c-BP: calculated and measured properties

Heat capacity at 300 K: calculated: LDA 29 J/(K mol BP); r2SCAN, quasi-harmonic to first order, at constant pressure, with the electrons' part, if any 29.2 J/(K mol BP); GGA-PBEsol 29.38 J/(K mol BP); GGA-PBE 29.68 J/(K mol BP); PBEsol, quasi-harmonic to first order, at constant pressure 29.6 J/(K mol BP); r²SCAN 28.98 J/(K mol BP); PET-OMAD-S (machine-learned potential) 30.26 J/(K mol BP) | expt.: 29.6 J/(mol K) (heat capacity, 300 K)
Volume: calculated: LDA 11.34 Å³/atom; B3LYP 11.87 Å³/atom; GGA-PBE 11.75 Å³/atom; optB88-vdW 11.82 Å³/atom; SevenNet-l3i5 (machine-learned potential) 11.74 Å³/atom; MS2 11.55 Å³/atom; SevenNet-l3i5+D3(BJ) (machine-learned potential) 11.37 Å³/atom; HSE 11.58 Å³/atom; GGA-PBEsol 11.55 Å³/atom; rSCAN 11.59 Å³/atom; PBE0 11.52 Å³/atom; the RPA on the volume (on r2SCAN's orbitals) 11.65 Å³/atom; r²SCAN 11.67 Å³/atom; LAK 11.81 Å³/atom | expt.: 11.77 Å³/atom (diffraction)
Static dielectric constant: calculated: LDA 9.34; GGA-PBEsol 9.432; B3LYP 8.18; PBE0 8.34; r²SCAN 8.826; HSE 8.4; HSEsol 8.5; BLYP 8.86; r2SCAN+D4 8.83; r2SCAN+D3(BJ)-ATM 8.831; r2SCAN0 8.2; PBE+D3(BJ) 9.308; GGA-PBE 9.257; revPBE 9.23 | expt.: 11 (cubic, 298 K)
C12: calculated: PBE0 78.5 GPa; HSEsol 82.7 GPa; PBEsol+D3 77.12 GPa; GGA-PBE 72.8 GPa; vdW-DF-cx 77.7 GPa; r²SCAN 73.55 GPa; optB88-vdW 68.19 GPa; HSE 78.2 GPa; BEEF-vdW 70.5 GPa; LDA 82.94 GPa; GGA-PBEsol 80.78 GPa; PET-OMAD-S+D3(BJ) (machine-learned potential) 94.64 GPa; rVV10 69.3 GPa; SCAN 77.4 GPa | expt.: 83 GPa (single crystal, picosecond interferometry at room temperature); 100 GPa (293 K)
Density: calculated: GGA-PBEsol 3.003 g/cm³; PBE+D3(BJ) 3.035 g/cm³; GGA-PBE 2.953 g/cm³; HSE 3 g/cm³; rVV10 2.902 g/cm³; r2SCAN+rVV10 2.98 g/cm³; LDA 3.06 g/cm³; HSE06+D3 3.08 g/cm³; r²SCAN 2.97 g/cm³; r2SCAN+U+rVV10 2.98 g/cm³; r2SCANh 2.99 g/cm³ | expt.: 2.9 g/cm³; 2.97 g/cm³ (cubic); 2.89 g/cm³
C11: calculated: rVV10 337 GPa; GFN1-xTB (tight binding) 304.5 GPa; B3LYP 356 GPa; optB86b-vdW 339 GPa; PBEsol+D3 333.7 GPa; SevenNet-0 (machine-learned potential) 248.4 GPa; r2SCAN0 379 GPa; GGA-PBE 339.7 GPa; vdW-DF-cx 339 GPa; r²SCAN 361 GPa; HSE 366 GPa; PBE0 368 GPa; LDA 357.1 GPa; GGA-PBEsol 346.1 GPa | expt.: 315 GPa (zincblende); 354 GPa (single crystal, picosecond interferometry at room temperature)
Debye temperature: calculated: AM05 1051 K; GGA-PBE 1063 K; GGA-PBEsol 1066 K; MACE-MPA-0 (machine-learned potential) 820.9 K; vdW-DF2 1052 K; r2SCAN+D3(BJ) 1106 K; r²SCAN 1098 K; B3LYP 1098 K; r2SCAN+rVV10 1100 K; HSE 1103 K; WC 1066 K; LAK 1121 K; HSE06+D3 1118 K; LDA 1078 K | expt.: 982 K; 980 K (sphalerite, approximate, low-temperature form)
Entropy at 300 K: calculated: GGA-PBE 20.02 J/(K mol BP); PET-OMAD-S (machine-learned potential) 21.5 J/(K mol BP); r²SCAN 18.94 J/(K mol BP); LDA 19.4 J/(K mol BP); GGA-PBEsol 19.82 J/(K mol BP) | expt.: 26.8 J/(mol K) (standard entropy, zincblende, 298.15 K); 27 J/(mol K) (standard entropy)
Lattice thermal conductivity at 300 K: calculated: Boltzmann equation in PET-MAD, on a structure that the potential relaxed and DFT didn't, by the Boltzmann equation in a learned potential 451.8 W/(m K); Boltzmann equation in r2SCAN+rVV10 481.6 W/(m K); Boltzmann equation in r2SCAN 470 W/(m K); Boltzmann equation in PBEsol 502.3 W/(m K); r²SCAN 470 W/(m K); Boltzmann equation in the hybrid HSE06 555.5 W/(m K); PET-OMAD-S+D3(BJ) (machine-learned potential) 475.9 W/(m K); PET-OMat-S (machine-learned potential) 409.3 W/(m K); Boltzmann equation in the hybrid HSE06, by the Boltzmann equation in HSE06 554.7 W/(m K); PET-OMAD-S (machine-learned potential) 443.7 W/(m K); Slack's formula on r2SCAN's elastic constants 429.7 W/(m K); PET-MAD-S 1.6 (machine-learned potential) 452.8 W/(m K); GGA-PBEsol 504.6 W/(m K) | expt.: 350 W/(m K) (thermal conductivity, 300 K); 490 W/(m K) (thermal conductivity, 295 K, time-domain thermoreflectance); 500 W/(m K) (thermal conductivity, cubic, 298 K); 4.6 W/(cm K), or 460 W/(m K) (thermal conductivity, zincblende)
Highest zone-center phonon (calculated without LO-TO splitting): calculated: r2SCAN, harmonic 818 cm⁻¹; PBEsol+D3 834.6 cm⁻¹; LDA 820.3 cm⁻¹; GGA-PBEsol 810.4 cm⁻¹; SevenNet-0 (machine-learned potential) 574.4 cm⁻¹; r2SCAN+D3 829 cm⁻¹; HSE 843 cm⁻¹; r²SCAN 818.2 cm⁻¹; PET-MAD, harmonic, on a structure that the potential relaxed and DFT didn't 802 cm⁻¹; rev-vdW-DF2 801 cm⁻¹; PET-OMat-S (machine-learned potential) 798 cm⁻¹; GGA-PBE 799.7 cm⁻¹; PBE0 846 cm⁻¹; optB88-vdW 795 cm⁻¹ | expt.: 794 cm⁻¹ (zinc blende, 300 K, Raman scattering)